DFT results

Within r2SCAN+rVV10, CeTeI in Pmmn is found to have a nearest neighbours (Ce–I) of 3.15 Å and a nearest neighbours (Ce–Te) of 3.17 Å.
Within r2SCAN, Ta₃N in C2/m (partner: MgO(001)) is found to have a work of adhesion to MgO(001) by r2SCAN of 1.66 J/m² and a wetting ratio with MgO(001) by r2SCAN of 0.25.
LaCo3Cr4O12 in Im-3 was studied in r2SCAN+U (remark: without LO-TO splitting), where its top optical phonon equals 635 cm⁻¹.
Within r2SCAN, Co5GaSb2 in P63mc is found to have a largest atomic moment of 2.18 μB, a magnetisation of 0.50 T, a size of the spin polarisation at Fermi level of 9 % and a lead of parallel spins over the best other order of 188 meV per magnetic atom.
Within AMSET without the carriers' screening of phonons (r2SCAN's bands fitted to HSE06's, with spin-orbit coupling), BaGe2As2 in P42mc (temperature: 300, bands: hse06, carriers: holes, doping: 19) is found to have a mobility of holes at 300 K by AMSET of 138 cm²/(V s), a mobility of holes at 300 K by AMSET along the second-best axis of 141 cm²/(V s), a share of polar phonons in the pure crystal's scattering of holes at 300 K of 100 %, a rate at which polar phonons scatter holes in the pure crystal at 300 K of 43.9 per ps, a mobility with 10¹⁹ holes per cm³ at 300 K by AMSET of 107 cm²/(V s) and a conductivity with 10¹⁹ holes per cm³ at 300 K by AMSET of 172 S/cm.
rhombohedral Ni₃Se₂(101̄1) on top of tetragonal MgSiAs₂(001) was studied in r2SCAN+rVV10, where its shortest distance across equals 2.25 Å and its interface dipole equals -0.69 eV.
Within PET-OMat-S (machine-learned potential), SrYIr₄ in F4̄3m (remark: without LO-TO splitting) is found to have a top optical phonon of 197 cm⁻¹.
ordered Tl₂S₀.₅Se₀.₅ in C2/m was studied in LDA (remark: doubtful: it includes the strain energy of another functional's geometry), where its energy of formation equals -0.26 eV per atom.
Within r2SCAN+U shifted to the HSE06 gap, FeWO4 in Cmmm is found to have a computed onset above band gap of 0.60 eV, an onset of direct absorption at 10 per μm of 2.53 eV, a direct absorption at 589 nm of 2.8 per μm and an efficiency of an ideal solar cell 0.5 μm thick by direct absorption of 14.7 %.
ScAuSi in Pnma was studied in r2SCAN, where its plasma frequency equals 1.42 eV, its rms Fermi velocity equals 2.70 ×10⁵ m/s, its resistivity times mean free path equals 69.9 ×10⁻¹⁶ Ω m², its lowest plasma frequency equals 1.05 eV, its highest plasma frequency equals 1.66 eV and its resistivity times mean free path along best axis equals 51.5 ×10⁻¹⁶ Ω m².
Within HSE06, LiZrIrGe in F4̄3m is found to have a computed least direct gap of 2.72 eV, a computed band gap with spin-orbit coupling of 2.28 eV and a computed least direct gap with spin-orbit coupling of 2.61 eV.
In experiments on YZn (Pm-3m), the formation enthalpy is -89.7 kJ/mol (extrapolated from higher temperatures, at 298 K, from the vapour pressure of zinc). Within r2SCAN, B2 YZn in Pm-3m is found to have an energy of formation of -0.39 eV per atom.